Crystal; Symmetry; Case; Method; Result; lab value
PdFeCoNi intermetallic; Pmmm; under 3 GPa; DFT (PBEsol); "lattice constant a 3.564 Å; lattice constant b 3.643 Å; lattice constant c 3.557 Å; density 10.06 g/cm³; mean distance to the nearest neighbour 2.513 Å; mean distance from the Pd site to its 12 nearest neighbours 2.537 Å"; -
CsSn2Br5; I4/mcm; -1.5% uniaxial strain along [110]; DFT (r2SCAN); "lattice constant a 8.507 Å; lattice constant c 15.74 Å; density 4.490 g/cm³; mean distance to the nearest neighbour 2.902 Å; shortest distance from Br to its first shell of neighbours 2.730 Å; longest distance from Br to its first shell of neighbours 3.134 Å"; unstrained CsSn2Br5 (I4/mcm): a = 8.504, c = 15.299 Å (powder, 295 K, synchrotron XRD)
Zr2ZnIn intermetallic; P4/mmm; -; DFT (r2SCAN); "lattice constant a 3.087 Å; lattice constant c 8.439 Å; density 7.487 g/cm³; mean distance to the nearest neighbour 2.950 Å; mean distance from Zr to its 12 nearest neighbours 3.055 Å"; -
PdPtBi2O8 (palladium platinum bismuth oxide); P2/m; +0.5% isotropic strain within the (100) plane; DFT (PBEsol); "lattice constant a 4.731 Å; lattice constant b 6.703 Å; lattice constant c 4.867 Å; density 9.118 g/cm³; mean distance to the nearest neighbour 2.029 Å; shortest distance from O to its first shell of neighbours 1.965 Å"; -
TeS; P1; -; DFT (PBEsol); "lattice constant a 4.061 Å; lattice constant b 4.179 Å; lattice constant c 10.49 Å; density 5.074 g/cm³; mean distance to the nearest neighbour 2.382 Å; shortest distance from Te to its first shell of neighbours 2.506 Å"; -
BaPd3Ga2 intermetallic; P6/mmm; Cd incorporated on the Ga sublattice, substituted fraction x = 1/12; DFT (r2SCAN); "lattice constant a 5.823 Å; lattice constant c 3.972 Å; mean distance from the doped site to its 6 nearest neighbours 2.715 Å; change in volume per atom 1.002 %"; -
Li2SiTeO6; R3; Ta incorporated on the Te sublattice, substituted fraction x = 1/7; hybrid DFT (HSE06); "lattice constant a 4.899 Å; lattice constant c 14.31 Å; mean distance from the doped site to its 6 nearest neighbours 1.969 Å; change in volume per atom 0.344 %"; -
Pb5CdS5Se; P3m1; -; hybrid DFT (HSE06); "lattice constant a 4.185 Å; lattice constant c 20.49 Å; density 7.413 g/cm³; mean distance to the nearest neighbour 2.930 Å; shortest distance from S to its first shell of neighbours 2.797 Å; longest distance from S to its first shell of neighbours 2.999 Å"; -
YScIn2N4 (yttrium scandium indium nitride); P4/mmm; -; DFT (r2SCAN); "lattice constant a 4.684 Å; lattice constant c 4.711 Å; density 6.740 g/cm³; mean distance to the nearest neighbour 2.342 Å"; -
Ag5Cu4 intermetallic; C2/m; Ni incorporated on the Ag sublattice (site 2 of 3), substituted fraction x = 1/20; DFT (r2SCAN); "lattice constant a 4.075 Å; lattice constant b 4.052 Å; lattice constant c 15.95 Å; mean distance from the doped site to its 13 nearest neighbours 2.772 Å; change in volume per atom -1.357 %"; -
ZnTe (zinc telluride); P-3m1; -; r²SCAN+D3(BJ); "lattice constant a 4.268 Å; lattice constant c 7.146 Å"; -
FeN4; P-1; -3% biaxial strain in the (001) plane; DFT (r2SCAN); "lattice constant a 2.871 Å; lattice constant b 3.634 Å; lattice constant c 3.818 Å; density 5.215 g/cm³; mean distance to the nearest neighbour 1.431 Å; shortest distance from N to its first shell of neighbours 1.310 Å"; -
full-Heusler Mn2VGa; -; -; RPBE; lattice constant a 5.869 Å; a = 5.905 Å (polycrystal, X-ray diffraction)
N2S3O2; C2/c; -; rev-vdW-DF2; "lattice constant a 16.22 Å; lattice constant b 4.465 Å; lattice constant c 6.569 Å; density 2.203 g/cm³; mean distance to the nearest neighbour 1.524 Å; β of the conventional cell 98.31 °"; a = 16.329, b = 4.518 Å (X-ray structure determination, on the paper's own axes)
Sr2Pt3AuSi4 (strontium platinum gold silicide); P-4m2; Hg incorporated on the Au sublattice, substituted fraction x = 1/4; DFT (r2SCAN); "lattice constant a 4.343 Å; lattice constant c 9.954 Å; mean distance from the doped site to its 4 nearest neighbours 2.623 Å; change in volume per atom 0.558 %"; -
Na2InGaSe4 (sodium indium gallium selenide); I-4; under 0.5 GPa; hybrid DFT (HSE06); "lattice constant a 6.647 Å; lattice constant c 10.24 Å; density 4.011 g/cm³; mean distance to the nearest neighbour 2.548 Å; shortest distance from Ga to its first shell of neighbours 2.408 Å; longest distance from Ga to its first shell of neighbours 2.408 Å"; -